DFT results

Within r2SCAN, KTe3O6F in R-3 is found to have a lattice vibrational entropy at 50 K of 35 J/(mol K), a lattice vibrational entropy at 100 K of 96 J/(mol K), a lattice vibrational entropy at 200 K of 202 J/(mol K), a lattice vibrational entropy at 298 K of 285 J/(mol K), a lattice vibrational entropy at 600 K of 455 J/(mol K) and a lattice vibrational entropy at 1000 K of 590 J/(mol K). Within r2SCAN, Sr2TmSbO6 in P21/c is found to have a lattice vibrational entropy at 50 K of 17 J/(mol K), a lattice vibrational entropy at 100 K of 64 J/(mol K), a lattice vibrational entropy at 200 K of 157 J/(mol K), a lattice vibrational entropy at 298 K of 231 J/(mol K), a lattice vibrational entropy at 600 K of 385 J/(mol K) and a lattice vibrational entropy at 1000 K of 507 J/(mol K). Ca4InSb in P4/mmm was studied in r2SCAN, where its energy above the convex hull equals 35 meV atom⁻¹, its cohesive energy per atom equals 2.95 eV/atom, its DOS at the Fermi level equals 0.12 per eV per atom, its Sommerfeld parameter γ from the bare DOS at E_F equals 1.74 mJ/(mol K²), its mass density equals 3.07 g/cm³ and its ΔE_f with SOC equals -0.743 eV/atom. ScNi2B4 in Immm was studied in r2SCAN, where its energy above the convex hull equals 95 meV atom⁻¹, its cohesive energy per atom equals 5.91 eV/atom, its DOS at the Fermi level equals 0.50 per eV per atom, its Sommerfeld parameter γ from the bare DOS at E_F equals 8.26 mJ/(mol K²) and its mass density equals 5.56 g/cm³. Within r2SCAN, Fe6BP2 in P-62m is found to have an energy above the convex hull of 27 meV atom⁻¹, a cohesive energy per atom of 4.82 eV/atom, a DOS at the Fermi level of 0.57 per eV per atom, a Sommerfeld parameter γ from the bare DOS at E_F of 11.97 mJ/(mol K²) and a mass density of 7.24 g/cm³. Within PBEsol+DMFT, TiMn2In in P4/mmm (on the lattice of TiMn2Al) is found to have a linear specific heat coefficient γ of 69.48 mJ/(mol K²). PuPb2 in I41/amd was studied in r2SCAN, where its energy above the convex hull equals 19 meV atom⁻¹, its cohesive energy per atom equals 3.33 eV/atom, its DOS at the Fermi level equals 1.01 per eV per atom, its Sommerfeld parameter γ from the bare DOS at E_F equals 7.11 mJ/(mol K²), its mass density equals 12.6 g/cm³ and its ΔE_f with SOC equals -0.376 eV/atom. CaMgZn in Pnma was studied in r2SCAN, where its energy above the convex hull equals 17 meV atom⁻¹, its cohesive energy per atom equals 1.96 eV/atom, its DOS at the Fermi level equals 0.54 per eV per atom, its Sommerfeld parameter γ from the bare DOS at E_F equals 3.81 mJ/(mol K²) and its mass density equals 2.93 g/cm³. Within PBEsol+DMFT, FeCuN in P4/nmm is found to have a linear specific heat coefficient γ of 19.749 mJ/(mol K²). Within r²SCAN+rVV10, Ga2S3 in Cmc21 is found to have a lattice vibrational entropy at 50 K of 14.0 J/(mol K), a lattice vibrational entropy at 100 K of 43.5 J/(mol K), a lattice vibrational entropy at 200 K of 100.0 J/(mol K), a lattice vibrational entropy at 298 K of 142.0 J/(mol K), a lattice vibrational entropy at 600 K of 224.0 J/(mol K) and a lattice vibrational entropy at 1000 K of 287.0 J/(mol K). When Ga2S3 (monoclinic ordered metal-deficient zinc blende, Cc) is measured, the standard entropy is 142.8 J/(mol K) (powder, 298 K, integration of measured heat capacity). Within r²SCAN, harmonic, NiH in Fm-3m (element: H) is found to have a r2SCAN first phonon gap ω_top/ω_bottom (no gap = 1) of 1.89, a zero-point energy (r2SCAN) of 81.1 meV atom⁻¹, a r²SCAN-calculated S_vib at 298 K of 34.2 J/(mol K), an average vibrational frequency of H (r2SCAN) of 689 1/cm, an average force constant of the H atoms from the r2SCAN meta-GGA of 29 N/m and an RMS displacement of H along one axis at 0 K (r2SCAN) of 0.1575 angstrom. Ag-doped AuSn (Ag on 3/10 Au sites) was studied in r2SCAN, where its ΔV/V on formation from the elements equals 2.44 %, its formation enthalpy ΔH_f equals -0.140 eV/atom and its E_hull (compound itself excluded from the hull) equals 0.015 eV/atom. Within r2SCAN, Ti6CuGa5 in Cmmm is found to have an energy above the convex hull of 19 meV atom⁻¹, a cohesive energy per atom of 4.31 eV/atom, a DOS at the Fermi level of 0.62 per eV per atom, a Sommerfeld parameter γ from the bare DOS at E_F of 17.4 mJ/(mol K²) and a mass density of 6.34 g/cm³. Within r2SCAN, Pt-doped Cu3Sn (Pt on 6/30 Cu sites) (remark: it fails the test of stability) is found to have a ΔV/V on formation from the elements of -9.14 %, a formation enthalpy ΔH_f of -0.134 eV/atom and an E_hull (compound itself excluded from the hull) of 0.091 eV/atom. Cu10Zn in C2/m was studied in r2SCAN, where its energy above the convex hull equals 2 meV atom⁻¹, its cohesive energy per atom equals 3.70 eV/atom, its DOS at the Fermi level equals 0.28 per eV per atom, its Sommerfeld parameter γ from the bare DOS at E_F equals 7.4 mJ/(mol K²) and its mass density equals 9.11 g/cm³. LaSI in Pbca was studied in r²SCAN+rVV10, harmonic, where its r2SCAN first phonon gap ω_top/ω_bottom (no gap = 1) equals 1.12, its zero-point energy (r2SCAN) equals 24.8 meV atom⁻¹ and its r²SCAN-calculated S_vib at 298 K equals 123.6 J/(mol K).